Simulation summary

wolframite-type WMgO₄ [P2/c, #13]
functional: r2SCAN
bulk modulus: 150 GPa
observed: bulk modulus = 144 GPa (single crystal, high-pressure single-crystal diffraction of Macavei and Schulz)

tetragonal WYBaRbO₆ [P4/nmm, #129]
functional: r2SCAN
bulk modulus: 142 GPa

tetragonal InLa [P4/mmm, #123]
functional: r2SCAN
bulk modulus: 47 GPa

orthorhombic IrMn₃TiHf₃ [Pmmm, #47]
functional: SevenNet-0 (machine-learned potential)
bulk modulus: 180 GPa

Zr2Co2NiPd [C2/m]
functional: SevenNet-0 (machine-learned potential)
bulk modulus: 173 GPa

orthorhombic ZnHgSTe [I2₁2₁2₁, #24]
functional: PET-MAD-S 1.6+D3(BJ) (machine-learned potential)
bulk modulus: 54 GPa

orthorhombic Al₃CuSc₂YGe₂ [Amm2, #38]
functional: r2SCAN
bulk modulus: 97 GPa

fluorite-type CoF₂
functional: r2SCAN+U
bulk modulus: 139 GPa
observed: CoF2 (P42/mnm): bulk modulus = 102 GPa

cubic Al₃Na₄Ge₃O₁₂I [P4̄3n, #218]
functional: r2SCAN
bulk modulus: 58 GPa

monoclinic Gd₃Si₂O₆Cl₅ [C2/m, #12]
functional: r2SCAN
bulk modulus: 54 GPa

tetragonal PdHfHg [P4/nmm, #129]
functional: PBEsol
bulk modulus: 113 GPa

cubic Al₅Bi₃O₁₂ [Ia3̄d, #230]
functional: r2SCAN
bulk modulus: 174 GPa

Ti5Cu [Cmmm]
functional: r2SCAN
bulk modulus: 115 GPa

La3Ru2Zn9 [Immm]
functional: r2SCAN
bulk modulus: 73 GPa

orthorhombic Sn₄O₂F₂IBr [Cmm2, #35]
functional: SevenNet-l3i5+D3(BJ) (machine-learned potential)
bulk modulus: 30 GPa

tetragonal Zr₂N [P4₂/mnm, #136]
functional: r2SCAN
bulk modulus: 184 GPa

tetragonal SnZnK₂Te₄ [I4̄2m, #121]
functional: r2SCAN+rVV10
bulk modulus: 22 GPa

SrLa2Te4 [I-42d]
functional: r2SCAN+rVV10
bulk modulus: 48 GPa

tetragonal Sr₄Se₃Te [I4/mmm, #139]
functional: HSE06
bulk modulus: 41 GPa

tetragonal ErNaF₄ [I4₁/amd, #141]
functional: r2SCAN
bulk modulus: 83 GPa

tetragonal Pt₆PdMo [P4/mmm, #123]
functional: r2SCAN
bulk modulus: 265 GPa

VPd2Pt2 [P4/n], 2 + 2 superlattice
functional: PET-OMat-S (machine-learned potential)
bulk modulus: 199 GPa

cubic TaTi₃O [Pm3̄m, #221]
functional: vdW-DF-cx
bulk modulus: 183 GPa

orthorhombic Al₂Ca₂SrGe₂ [Immm, #71]
functional: r2SCAN
bulk modulus: 49 GPa